DFT results

CoPt6Zn (P4/mmm) | r2SCAN meta-GGA | reflectance (λ = 450 nm): 64 % | reflectance (λ = 550 nm): 68 % | reflectance (λ = 633 nm): 71 % | reflectance (λ = 650 nm): 71 %
NaMnInBr4 (P21/m) | r2SCAN+U+rVV10 | ΔE to next VB (same spin): 0.00 eV
wurtzite ZnS | HSE06 hybrid DFT | computed minimum direct band gap: 3.359 eV | reciprocal of the direction-averaged inverse hole effective mass: 0.440 mₑ [experiment: band gap = 3.91 eV (2H, 2 K, gap at Gamma), hole mass = 0.49 m_e (in the basal plane, top)]
Mn2NiAl3 (P4/mmm) | PBEsol+SOC | net magnetization: 0.70 μB/atom
Er4Sb3 (I-43d) | r2SCAN meta-GGA | superconducting transition temperature for μ* = 0.10 without 4f moments: 1.9 K | superconducting transition temperature for μ* = 0.16 without 4f moments: 0.70 K
Na2Ga2SeTe3 (C2) | SevenNet-l3i5 (machine-learned potential) | E_form: -0.66 eV per atom
ScTaO4 (Pnc2), vanadium replacing Sc | r2SCAN with HSE06 band edges (remark: further charges may be stable) | (2+/+) defect level above the top of the valence band: 2.23 eV | (2+/+) defect level below the bottom of the conduction band: 3.01 eV | (+/0) defect level above the top of the valence band: 2.88 eV | (+/0) defect level below the bottom of the conduction band: 2.36 eV | (0/−) defect level above the top of the valence band: 4.21 eV | (0/−) defect level below the bottom of the conduction band: 1.03 eV
C13H15ClN4O3 (P1) | r2SCAN+rVV10 | effective mass of electrons: 16.00 mₑ
bixbyite Lu2O3(110) grown on 3C-Ag(110) | r2SCAN+rVV10 (remark: this method missed its lab check) | film's through-thickness static dielectric constant κ: 12.4
HPbOI (C2/m), sheet, 3 layers | DFT-LDA | cleaving energy: 0.48 J/m²
CoO2 (I4/m) | r2SCAN meta-GGA | crystal density: 4.86 g/cm3 | energy above the convex hull of competing phases: 32 meV atom⁻¹ | cohesive energy per atom: 4.56 eV per atom
Ba6IrPd (C2/m) | r2SCAN+rVV10 | zz component of the Pd electric-field-gradient tensor in its principal axis system: 1.84 ×10²¹ V/m² | Pd quadrupolar asymmetry parameter η_Q: 0.48 | magnitude of e²qQ/h at the Pd site: 29.3 MHz | highest Pd NQR frequency: 8.45 MHz